Formula & Symmetry & Case & Functional & Remark & Magnetic moment [μB/atom] & experiment \\
\hline
Ti$_3$MnFe$_2$ & P4/mmm & - & TM & doubtful & 0.1 & - \\
MnTiNbAu & P4mm & - & PBEsol & - & 0.6 & - \\
Hf$_2$TiO$_6$ & P4$_2$/mnm & - & r2SCAN & - & 0.0 & - \\
Na$_2$MnSe$_3$ & C2/m & - & r2SCAN & - & 0.0 & - \\
CuNi$_2$Se$_4$ & Fd-3m & - & r2SCAN & - & 0.2 & - \\
Ti$_{12}$In$_3$Ge & Pmmm & - & r2SCAN & - & 0.1 & - \\
LiFe$_6$Ge$_4$ & R-3m & - & r2SCAN & - & 0.0 & - \\
Hf$_3$Zn$_2$Ga$_{10}$Al & C2 & - & r2SCAN+rVV10 & - & 0.0 & - \\
MnPtSi & Pnma & - & r2SCAN & - & 1.2 & saturation moment per atom 1 μB (orthorhombic TiNiSi-type, in a saturating field, 2 K, pulsed-field magnetisation up to 600 kOe) \\
Nb3MoTe8 & Pm & - & r2SCAN+rVV10 & - & 0.0 & - \\
Li$_2$BaMnV$_2$O$_8$ & P-3 & - & r2SCAN+U & - & 0.0 & - \\
La2FeGe4 & Amm2 & - & r2SCAN & - & 0.0 & - \\
Sr$_2$Au$_2$Sn & P4/mbm & - & r2SCAN+rVV10 & - & 0.0 & - \\
Ag2Cu3F8 & C2/m & (110) surface, 15.3 Å film & HSE06 & - & 0.2 & - \\
CsCl-type VFe & - & - & SCAN & doubtful & 0.4 & net moment 0.41 μB/atom (roughly) \\
CuGaCr4Se8 & F-43m & - & r2SCAN & - & 0.9 & - \\